DFT results

Al<sub>2</sub>ZnCu<sub>3</sub>Mn<sub>2</sub> (#115) | DFT-r2SCAN | energy of formation -0.2 eV per atom
Cd<sub>2</sub>CaP<sub>2</sub> (#164) | DFT-PBEsol | energy of formation -0.6 eV per atom
MoWSi<sub>4</sub> (#123) | DFT-PBEsol | lattice constant a 3.199 Å | lattice constant c 7.820 Å | density 8.139 g/cm³ | mean distance to the nearest neighbour 2.591 Å
β-plumbic oxide (#136), at p = 3 GPa | LAK | volume 14 Å³ per atom [measured: PbO2 (P42/mnm) at ambient pressure: volume = 13.87 Å³/atom (diffraction)]